First-principles data

NaSbS<sub>2</sub> (C2/m, No. 12) was studied in SevenNet-0 (machine-learned potential), where its atomic volume equals 24 Å³ per atom. In the lab, NaSbS2 (P-1) shows a volume of 23.95 Å³/atom (diffraction).
Within DFT (r2SCAN), SrGeCl<sub>6</sub> (Fm-3m, No. 225) is found to have an atomic volume of 35 Å³ per atom.
A random substitutional alloy of ScAs<sub>0.5</sub>Se<sub>0.5</sub> (Fm-3m, No. 225) was studied in DFT (r2SCAN), where its atomic volume equals 20 Å³ per atom.
AgRhF<sub>6</sub> (P2<sub>1</sub>/c, No. 14) was studied in DFT (r2SCAN), where its atomic volume equals 14 Å³ per atom.
Within DFT (r2SCAN), Ti<sub>2</sub>AuGa<sub>3</sub> (Imm2, No. 44) is found to have an atomic volume of 16 Å³ per atom.
Within DFT (r2SCAN), Ba<sub>5</sub>(BO<sub>3</sub>)<sub>3</sub>Cl (C222<sub>1</sub>, No. 20) is found to have an atomic volume of 17 Å³ per atom.
Within rev-vdW-DF2, HfGeTe4 (Pmn21) is found to have an atomic volume of 32 Å³ per atom. Measurements on HfGeTe4 (Cmc21) find a volume of 29.03 Å³/atom (290 K, diffraction).
Within vdW-DF-cx, Li3ZnF6 (R3) is found to have an atomic volume of 10 Å³ per atom.